First-principles data

zincblende gallium antimonide in F-43m; PET-OMAD, harmonic, on a structure that the potential relaxed and DFT didn't (remark: without LO-TO splitting); top optical phonon 214 cm⁻¹ [experiment: highest zone-centre phonon 225.6 cm⁻¹ (zinc blende, Raman scattering)]
monoclinic RbEuP<sub>4</sub>O<sub>12</sub> in P2<sub>1</sub>/c; r2SCAN; elastic constant (C11) 90.6 GPa; elastic constant (C12) 38.0 GPa; elastic constant (C13) 32.9 GPa; elastic constant (C22) 101 GPa; elastic constant (C23) 49.2 GPa; elastic constant (C33) 107 GPa